Experimentally, Cs2PuCl6 (P-3m1) has a volume of 32.26 Å³/atom (diffraction). We ran r²SCAN+U on dicesium plutonium hexachloride [#164] and found that its volume per atom is 33 A^3/atom.
We ran HSE06 hybrid DFT on Bi2TeS2 [#160] and found that its calculated band gap is 1.0 eV.
We ran r2SCAN meta-GGA on the strontium copper silicide SrCuSi [#194] and found that its absolute value of the nuclear quadrupole coupling constant of copper is 12.2 MHz, its position of the highest-frequency peak in the copper NQR spectrum is 6.11 MHz, its electric field gradient (EFG) Vzz at silicon nuclei is -1.95 ×10²¹ V/m² and its electric field gradient asymmetry η at the silicon nucleus is 0.00.
We ran r2SCAN meta-GGA on the cobalt nickel boride Co3NiB4 [#6] and found that its formation energy from the elements is -0.3 eV per atom.
When C7H5AlCl2O2 [P-1] is calculated with HSE06 hybrid DFT, the calculated Eg (direct) is 4.13 eV and the calculated band gap with SOC is 4.09 eV.
We ran r2SCAN meta-GGA on the strontium iridium oxide Sr2IrO3 [#71] and found that its D(E) averaged from about 0.2 eV below to about 0.2 eV above EF is 0.255 states/eV per atom.
We ran r2SCAN meta-GGA on SrPtRuO6 [P312] and found that its phonon free energy at 50 K is 63 meV atom⁻¹, its phonon free energy at 100 K is 61 meV atom⁻¹, its phonon free energy at 200 K is 51 meV atom⁻¹, its phonon free energy at 298 K is 33 meV atom⁻¹, its phonon free energy at 600 K is -59 meV atom⁻¹ and its phonon free energy at 1000 K is -237 meV atom⁻¹.
We ran PET-MAD-S 1.6 (machine-learned potential) on intermetallic Y6Cu2AlIn3 [#107] and found that its elastic stiffness constant C44 is 39.43 GPa, its Poisson's ratio (Hill) is 0.285, its speed of sound (longitudinal, polycrystalline) is 4.146 km/s, its polycrystalline transverse sound velocity is 2.275 km/s and its Debye temperature from elastic constants is 261.2 K.